First-principles data

crystal	space group	case	functional	V/N [Å3/atom]	observed
Sc2AgZn6 intermetallic	No. 191	-	DFT (r2SCAN)	17	-
TaPd2Ni intermetallic	No. 123	biaxially strained by -1.2% in the (001) plane	PET-OMat-S (machine-learned potential)	15	-
BaHf6N9 (barium hafnium nitride)	No. 10	-	DFT (r2SCAN)	14	-
Be	P63/mmc	-	DFT (r2SCAN)	8	volume = 8.11 Å³/atom (diffraction)
Cu8Ge (copper germanide)	No. 139	-	PET-MAD-S 1.6 (machine-learned potential)	12	-
Zr6WTe2 (zirconium tungsten telluride)	No. 189	-	DFT (r2SCAN)	22	-
PbTaNbV2O11	No. 160	biaxially strained by +1% in the (0001) plane	DFT (r2SCAN)	15	-
Ni3CuAl2 intermetallic	No. 156	biaxially strained by +1.2% in the (11-20) plane	hybrid DFT (HSE06)	12	-
ScPtCu2	P4/mmm	-	hybrid DFT (HSE06)	15	-
ScCo2C (scandium cobalt carbide)	No. 180	external pressure of 7.5 GPa	DFT (r2SCAN)	11	-
CdSn2As2 (cadmium tin arsenide)	No. 166	-	DFT (r2SCAN)	25	-
MgCd2Te3 (magnesium cadmium telluride)	No. 9	-	hybrid DFT (HSE06)	35	-